{"compound": "BaLaPd2P2", "space_group": "P-3m1", "system": "-3.6% biaxial strain in the (0001) plane", "method": "PBEsol+DMFT", "linear specific heat coefficient γ [mJ/(mol K²)]": 3.798}
{"compound": "Ca2LaRu", "space_group": "Cmcm", "method": "r2SCAN+rVV10", "energy above hull (E_hull) [meV per atom]": 29, "cohesion energy [eV atom⁻¹]": 3.93, "total density of states (TDOS) at E_F [per eV per atom]": 0.68, "bare linear specific-heat coefficient γ_b [mJ/(mol K²)]": 6.40, "crystallographic density D_x [g/cm3]": 4.27}
{"compound": "CaMoO3", "space_group": "P2_1/c", "method": "r2SCAN+U", "equilibrium volume at room temperature [A^3/atom]": 12.12, "crystal density (300 K) [g/cm3]": 5.04, "static bulk modulus [GPa]": 179, "modulus of hydrostatic compression at a temperature of 0 K [GPa]": 174, "modulus of hydrostatic compression at a temperature of 300 K [GPa]": 172, "isobaric heat capacity at room temperature [J/(mol K)]": 99.5, "experiment": "CaMoO3 (Pnma): volume = 11.84 Å³/atom (diffraction); CaMoO3 (perovskite type, Pnma): density = 5.171 g/cm³ (X-ray cell volume)"}
{"compound": "ZrNiGe half-Heusler", "method": "r2SCAN", "vibrational entropy at 50 K [J/(mol K)]": 4.2, "vibrational entropy at 100 K [J/(mol K)]": 22.2, "vibrational entropy at 200 K [J/(mol K)]": 59.1, "vibrational entropy at 298 K [J/(mol K)]": 85.8, "vibrational entropy at 600 K [J/(mol K)]": 135.9, "vibrational entropy at 1000 K [J/(mol K)]": 173.7}
{"compound": "NbMo2Co3", "space_group": "P-6m2", "method": "PBEsol+DMFT", "linear specific heat coefficient γ [mJ/(mol K²)]": 32.700}
{"compound": "Ti6Ge5", "space_group": "Ibam", "method": "r2SCAN", "vibrational entropy at 50 K [J/(mol K)]": 18, "vibrational entropy at 100 K [J/(mol K)]": 84, "vibrational entropy at 200 K [J/(mol K)]": 216, "vibrational entropy at 298 K [J/(mol K)]": 312, "vibrational entropy at 600 K [J/(mol K)]": 495, "vibrational entropy at 1000 K [J/(mol K)]": 632}
{"compound": "Ti2TaV3C4", "space_group": "P-3m1", "method": "PBEsol+DMFT", "linear specific heat coefficient γ [mJ/(mol K²)]": 23.99}
{"compound": "Ta4AlGe", "space_group": "I422", "method": "r2SCAN", "energy above hull (E_hull) [meV per atom]": 43, "cohesion energy [eV atom⁻¹]": 6.86, "total density of states (TDOS) at E_F [per eV per atom]": 0.53, "bare linear specific-heat coefficient γ_b [mJ/(mol K²)]": 7.44, "crystallographic density D_x [g/cm3]": 13.53, "spin-orbit-corrected formation energy per atom [eV atom⁻¹]": -0.330}
{"compound": "Li4(OH)3Br", "space_group": "P2_1/m", "method": "r2SCAN", "static bulk modulus [GPa]": 21, "modulus of hydrostatic compression at a temperature of 0 K [GPa]": 19, "modulus of hydrostatic compression at a temperature of 300 K [GPa]": 17, "isobaric heat capacity at room temperature [J/(mol K)]": 185, "mass-specific heat capacity at room temperature [J/(g K)]": 1.17}
{"compound": "La2Ir3ZnP4", "space_group": "P-4m2", "method": "r2SCAN", "energy above hull (E_hull) [meV per atom]": 67, "cohesion energy [eV atom⁻¹]": 5.47, "total density of states (TDOS) at E_F [per eV per atom]": 0.33, "bare linear specific-heat coefficient γ_b [mJ/(mol K²)]": 7.8, "crystallographic density D_x [g/cm3]": 10, "spin-orbit-corrected formation energy per atom [eV atom⁻¹]": -1.039}
{"compound": "MoAl", "space_group": "P4/nmm", "method": "PBEsol+DMFT", "linear specific heat coefficient γ [mJ/(mol K²)]": 2.392}
{"compound": "Sc2IrGa", "space_group": "Fm-3m", "method": "PET-OMAD-S (machine-learned potential)", "lowest zone-center optical phonon frequency (negative if imaginary) [1/cm]": 84.88, "average linear thermal expansion coefficient at room temperature [ppm/°C]": 12.03, "macroscopic Grüneisen parameter at room temperature": 1.973, "constant-pressure heat capacity (Cp) at room temperature [J/(mol K)]": 96.04, "entropy S at T = 298.15 K [J/(mol K)]": 146.52}